DFT results

Cd2SeTe in P3m1, -1% biaxial strain in the (11-20) plane | HSE06@PBE | calculated minimum direct band gap: 0.985 eV
SnOS in P2_13, cubic, +3% uniaxial deformation along [110] | DFT-LDA | calculated minimum direct band gap: 0.295 eV
GaB2N3 in Imm2, orthorhombic, +1.6% biaxial strain parallel to (001) | GW (G0W0@PBEsol) | calculated minimum direct band gap: 4.511 eV
Ga2SeS, nanosheet | PBE+D3(BJ) | calculated minimum direct band gap: 2.337 eV
B6As in R-3m | HSE06@PBE | calculated minimum direct band gap: 3.540 eV; vs expt.: B6As (R-3m): smallest direct gap 3.46 eV (film, room-temperature spectroscopic ellipsometry)
rutile-type zinc fluoride, +1% biaxial strain parallel to (001) | PBEsol+D3 | calculated minimum direct band gap: 3.895 eV; vs expt.: unstrained ZnF2 (P42/mnm): band gap 7.0 eV
titanium orthosilicate (TiSiO4) in I-4m2, tetragonal, +2.4% uniaxial deformation along [110] | GW (G0W0@PBE) | calculated minimum direct band gap: 4.268 eV
K2Zn6O7 in P4_2/mnm, tetragonal, under biaxial strain of +1.5% in the (100) plane, other dimensions fixed | DFT-LDA | calculated minimum direct band gap: 0.703 eV
zinc blende ZnO | RPBE | calculated minimum direct band gap: 0.659 eV; vs expt.: band gap 3.27 eV (zinc blende)
zinc-blende GaP in F-43m, -1.5% biaxial strain in the (001) plane | PBE0@PBE | calculated minimum direct band gap: 3.592 eV; vs expt.: unstrained GaP (F-43m): smallest direct gap 2.77 eV (E0 transition)
rock salt strontium telluride in Fm-3m, cubic, +2.4% biaxial strain parallel to (111) | GGA-PBEsol | calculated minimum direct band gap: 2.228 eV; vs expt.: unstrained SrTe (Fm-3m): smallest direct gap 3.6 eV (optical spectroscopy)
indium phosphide (InP), +0.75% biaxial strain parallel to (111) | GW (G0W0@PBE) | calculated minimum direct band gap: 1.045 eV; vs expt.: unstrained InP (cubic (-43m), F-43m): band gap 1.35 eV
GaAl2P2As in P3m1, +3% biaxial strain in the (0001) plane, other dimensions held | GW (G0W0@PBEsol) | calculated minimum direct band gap: 1.873 eV
rhombohedral aluminum carbide, under 4 GPa | mBJ | calculated minimum direct band gap: 2.712 eV
SiC in P3m1, +0.75% biaxial strain in the (0001) plane | PBE0@PBE | calculated minimum direct band gap: 3.976 eV; vs expt.: unstrained SiC (3C, F-43m): smallest direct gap 5.8 eV (X5v-X1c critical point transition, assigned with band calculation, reflectivity)
Bi2Sb4Se6Te3 in C2/m, monoclinic, nanosheet, N = 2 layers | r²SCAN+D3(BJ) | calculated minimum direct band gap: 0.823 eV